What is the ionization energy of praseodymium? It is 5.47 eV.

The ionization energy of the neodymium atom is 5.53 eV.